ordered Sn0.375Ge0.625Se0.375Te0.625 (No. 6) / DFT (r2SCAN) / lattice constant a 9.070 Å / lattice constant b 4.186 Å / lattice constant c 12.35 Å
AlAsO4 (Cmmm) / DFT (r2SCAN) / lattice constant a 5.993 Å / lattice constant b 6.338 Å / lattice constant c 2.827 Å
C2N2O6S2 (No. 15), at 1.5 GPa / r²SCAN+D3(BJ) / lattice constant a 6.594 Å / lattice constant b 7.651 Å / lattice constant c 11.30 Å / density 2.483 g/cm³ / mean distance to the nearest neighbour 1.350 Å / shortest distance from N to its first shell of neighbours 1.279 Å
HfPtSn (No. 216) / DFT (r2SCAN) / lattice constant a 6.338 Å; vs lab value: a = 6.31 Å (diffraction)
HfTaNbWC4 (Cm) / DFT (r2SCAN) / lattice constant a 10.50 Å / lattice constant b 3.165 Å / lattice constant c 5.486 Å / density 12.66 g/cm³ / mean distance to the nearest neighbour 2.211 Å / β of the conventional cell 100.1 °
Na2AgBiS4 (No. 82) / DFT (r2SCAN) / lattice constant a 6.384 Å / lattice constant c 10.85 Å / density 3.688 g/cm³ / mean distance to the nearest neighbour 2.558 Å
InAl5As3Sb3 (No. 156), Si_Sb defect (site 3 of 3), 1 in 9 / DFT (r2SCAN) / lattice constant a 4.193 Å / lattice constant c 20.90 Å / mean distance from the doped site to its 4 nearest neighbours 2.428 Å / change in volume per atom -1.638 %
NbVCo2Ge2 (Pm), Ir substituting for Co (site 1 of 8), 1 in 16 / DFT (r2SCAN) / lattice constant a 7.914 Å / lattice constant b 3.960 Å / lattice constant c 11.88 Å / mean distance from the doped site to its 8 nearest neighbours 2.520 Å / change in volume per atom 1.272 %
Sc3Sb2Se (No. 71), -2.4% uniaxial strain along [100] / DFT (r2SCAN) / lattice constant a 3.951 Å / lattice constant b 5.781 Å / lattice constant c 12.35 Å / density 5.384 g/cm³ / mean distance to the nearest neighbour 2.830 Å / shortest distance from Se to its first shell of neighbours 2.783 Å
Ga5N2P2As (Imm2), -1% uniaxial strain along [010] / DFT (r2SCAN) / lattice constant a 3.653 Å / lattice constant b 3.616 Å / lattice constant c 25.09 Å / density 5.145 g/cm³ / mean distance to the nearest neighbour 2.182 Å / shortest distance from P to its first shell of neighbours 2.302 Å
ordered ZnS0.75Se0.25 (No. 115) / DFT (r2SCAN) / lattice constant a 3.861 Å / lattice constant c 10.91 Å / density 4.460 g/cm³ / mean distance to the nearest neighbour 2.353 Å / shortest distance from S to its first shell of neighbours 2.342 Å / longest distance from S to its first shell of neighbours 2.343 Å
Al3BP3As (No. 25) / DFT (r2SCAN) / lattice constant a 3.709 Å / lattice constant b 3.719 Å / lattice constant c 21.76 Å / density 2.872 g/cm³ / mean distance to the nearest neighbour 2.274 Å